DFT results

* Hf2RhTi3 (space group No. 166), neutral titanium antisite on the hafnium site, calculated in a cell of 24 atoms: hybrid DFT (HSE06) mean density of states in a window of roughly ±0.4 eV centred on EF 1.004 states/eV per atom
* AlGa2 (space group No. 12): DFT (PBEsol) atomic volume 17 Å³/atom
* Cs2F6KTi (space group No. 71), (001)-oriented surface, outermost layer KTiF4, subsurface F, from the bulk band edges: r²SCAN+U surface ionization potential 3.2 eV
* CdS (space group No. 223): r²SCAN+rVV10 atomic volume 31 Å³/atom [expt.: CdS (F-43m): volume 24.81 Å³/atom (diffraction)]